Computed values

When tetragonal Sc5Ni4Au (space group P4/mmm) is calculated with r2SCAN, the scandium 3d density of states at the Fermi energy per eV per scandium atom is 0.62, the nickel 3d density of states at the Fermi energy per eV per nickel atom is 0.54 and the gold 5d density of states at the Fermi energy per eV per gold atom is 0.080. We ran r2SCAN on YRuIrGa2 (space group I-4m2) and found that its 4s-projected electron count per Ga site in the occupied bands is 1.1, its band center ε_4s − E_F of occupied Ga states is -7.13 eV, its 4p-projected electron count per Ga site in the occupied bands is 2.3 and its band center ε_4p − E_F of occupied Ga states is -3.07 eV. We ran r2SCAN shifted to the HSE06 gap on orthorhombic TeO3 (space group Pna2_1) and found that its refractive index for 589 nm light polarised parallel to the a-axis is 2.12, its n (E ∥ b, λ = 589 nm) is 2.08 and its refractive index along the c axis at 589 nm is 2.06. We ran r2SCAN on the O vacancy in amorphous lanthanum-silicon-oxygen (18.2 at.% La, 18.2 at.% Si and 63.6 at.% O) (site-averaged, E_F − E_VBM = 0, O2 molecules as the reservoir) (remark: the same calculation in HSE06 failed its lab check; a learned potential made the glass) and found that its ΔE_f (charge state +2) is -0.51 eV, its ΔE_f (charge state +1) is 3.27 eV, its ΔE_f (charge state 0) is 5.40 eV, its ΔE_f (charge state -1) is 9.81 eV and its ΔE_f (charge state -2) is 14.57 eV. We ran r2SCAN+rVV10 on SbSiTe3 (space group R-3) (at 300 K) and found that its κ_L ∥ a (within one 100 nm grain) is 1.9 W/(m K), its κ_L ∥ b (within one 100 nm grain) is 1.9 W/(m K) and its κ_L along c in a single 100 nm grain is 0.44 W/(m K). We ran r2SCAN on rhombohedral Ca4Al2Si2O11 (space group R-3c) and found that its atomic volume is 10.8 Å³/atom. When orthorhombic CaYAgTe3 (space group Cmcm) is calculated with r2SCAN+rVV10, the average QTAIM atomic volume of Ag is 21.9 Å^3, the average QTAIM atomic volume of Ca is 15.5 Å^3, the average QTAIM atomic volume of Y is 16.3 Å^3 and the average QTAIM atomic volume of Te is 40.6 Å^3. When a substitutional F impurity at the Se site in monoclinic HfSe3 (space group P2_1/m) (2e site at (0.74, 0.25, 0.45), most favorable growth conditions for the defect) is calculated with r2SCAN+rVV10 with HSE06 band edges, the defect formation energy at the valence band maximum (q = +1) is 0.86 eV and the defect formation energy at the valence band maximum (q = 0) is 1.76 eV. When tetragonal Nb2WMn (space group P4/mmm) is calculated with r2SCAN, the bulk resistivity times mean free path along the axis where the product is largest is 26.9 ×10⁻¹⁶ Ω m². We ran HSE06 on neutral antisite Mg on the Sb sublattice (8-fold site) in tetragonal MgLaSb2 (space group P4/nmm) (32 atoms per supercell, pure elements as reference) (remark: doubtful: it includes the strain energy of another functional's geometry) and found that its ΔE_f is 1.30 eV. When rhombohedral CaLa3Ni8 (space group R3m) is calculated with r2SCAN, the imaginary part of the dielectric constant due to interband transitions at 0.5 eV is 52, the imaginary part of the dielectric constant due to interband transitions at 0.75 eV is 56, the imaginary part of the dielectric constant due to interband transitions at 1 eV is 61, the imaginary part of the dielectric constant due to interband transitions at 1.25 eV is 45, the imaginary part of the dielectric constant due to interband transitions at 1.5 eV is 29 and the imaginary part of the dielectric constant due to interband transitions at 2 eV is 20. We ran PBEsol on orthorhombic Cr2MnC2 (space group Cmcm) and found that its ΔE_f is -0.14 eV atom⁻¹. When AlAs (-3% uniaxial deformation along [110]) is calculated with PBEsol, the lowest optical-branch frequency at the BZ center (negative for an imaginary mode) is 354.9 cm-1, the average electronic part of the relative permittivity is 9.479 and the direction-averaged n(0) is 3.079. Experimentally, unstrained AlAs (sphalerite, F-43m) has a refractive index of 3.2 (at 540 nm). Experimentally, unstrained AlAs (zinc-blende, F-43m) has an electronic permittivity of 8.2. We ran r2SCAN on spinel-type K2Zn(CN)4 and found that its atomic volume is 22.2 Å³/atom. In the lab, K2Zn(CN)4 (Fd-3m) shows a volume of 22.41 Å³/atom (diffraction). We ran r2SCAN+rVV10 on rhombohedral KGdS2 (space group R-3m) (at 600 kelvin) and found that its wavenumber below which modes carry 50% of the heat in a polycrystal with 100 nm grains is 71 cm-1 and its wavenumber below which modes carry 90% of the heat in a polycrystal with 100 nm grains is 130 cm-1. We ran HSE06 on Cu vacancy in BaYCuTe3 (space group Cmcm) and found that its ε(0/-1) − E_v is 0.02 eV and its E_c − ε(0/-1) is 1.14 eV. We ran r2SCAN on Mg2TiRh4Sn (space group P4/mmm) and found that its imaginary part of the dielectric constant due to interband transitions at 3 eV is 18 and its imaginary part of the dielectric constant due to interband transitions at 5 eV is 8.8. When α-Co2P2O7 (at 600 kelvin) is calculated with r2SCAN+U, the third- to second-order force ratio F_3/F_2 in percent at classical thermal displacements is 18, the percentage contribution of four-phonon processes to the scattering of heat-carrying phonons is 17 and the 100 × κ_C/(κ_P + κ_C) is 38. When tetragonal TaNi3Al2 (space group P4/mmm) is calculated with r2SCAN, the D_calc is 9.115 g/cm³, the mean nearest-neighbour (NN) spacing is 2.490 Å, the unit-cell parameter a is 2.841 Å, the c-axis lattice parameter is 9.278 Å and the mean distance between the Ni site and its first-shell neighbors is 2.659 Å. When orthorhombic ScMg2In (space group Amm2) is calculated with r2SCAN, the scandium 3d density of states at the Fermi energy per eV per scandium atom is 1.16, the indium 5s density of states at the Fermi energy per eV per indium atom is 0.031 and the indium 5p density of states at the Fermi energy per eV per indium atom is 0.24. When orthorhombic Mg2Pd2Zn (space group Immm) is calculated with PET-OMat-S (machine-learned potential), the atomic volume is 17.6 Å³/atom. When ScSn (space group Cmcm) is calculated with r2SCAN, the rigidity modulus is 33 GPa and the Young modulus is 86 GPa. When tetragonal MgGaAlSe4 (space group I-4) is calculated with r2SCAN, the powder SHG coefficient is 14.7 pm/V, the largest nonlinear optical coefficient d with fundamental and second harmonic polarised in the same direction is 20.0 pm/V and the Miller's ratio is 0.165 pm/V. When the N vacancy in orthorhombic Cs(NH3)NH2 (space group Pnma) (on the 4c site with fractional coordinates (0.49, 0.25, 0.74)) is calculated with r2SCAN with HSE06 band edges (remark: further charges may be stable), the ε(+1/0) − E_v is 3.81 eV and the E_c − ε(+1/0) is 0.12 eV. We ran r2SCAN on tetragonal Zr2VW3 (space group P4/mmm) and found that its average DOS within approximately ±0.2 eV of the Fermi level is 1.294 states/eV per atom. When orthorhombic UAu2 (space group Cmmm) (biaxially strained by +2% in the (001) plane) is calculated with PBEsol, the net magnetization is 0.00 μ_B/atom. When MgFe2SnO6 (space group R3) (at 300 K) is calculated with r2SCAN+U, the median mean free path of heat carriers is 78 nm, the median phonon group velocity (heat-carrying modes) is 3.9 km/s and the κ-weighted median phonon relaxation time is 16 ps. We ran r2SCAN on a substitutional Al impurity at the Hg site in tetragonal ordered Mg0.25Cd0.5Hg0.25Te (space group I-42m) (sublattice concentration 1/4) and found that its unit-cell parameter a is 6.565 Å, its c-axis lattice parameter is 12.98 Å, its mean dopant–neighbour distance over the 4 closest atoms is 2.671 Å and its per-atom volume change ΔV/V_0 is -0.048 %. We ran LDA on Mn5FePt2Ni8 (space group P-1) (-3% biaxial strain in the (001) plane) (remark: doubtful) and found that its calculated band gap E_g is 0.00 eV. We ran r2SCAN on cubic Gd3CCl3 (space group I4_132) and found that its optical dielectric constant (real part, 633 nm) is 1.8 and its imaginary part of the relative permittivity at 633 nm is 3.9. We ran optPBE-vdW on the (11-20) face of rhombohedral Mg2LaZn2Sn2 (space group R-3m) (11.7 Å thick film) (remark: doubtful) and found that its average DOS within approximately ±0.2 eV of the Fermi level is 0.414 states/eV per atom. When a pair made of the O vacancy and a substitutional Ca impurity at the Zr site in monoclinic ZrO2 (space group P2_1/c) is calculated with HSE06 (remark: the host may rearrange around Ca_Zr–v_O(+2); a lower state of Ca_Zr–v_O(+2) may be missing; the host may rearrange around Ca_Zr(0)), the binding energy of the complex for (Ca_Zr–V_O)^{+2} from Ca_Zr^{0} + V_O^{+2} (energy cost of separating the pair) is 0.86 eV.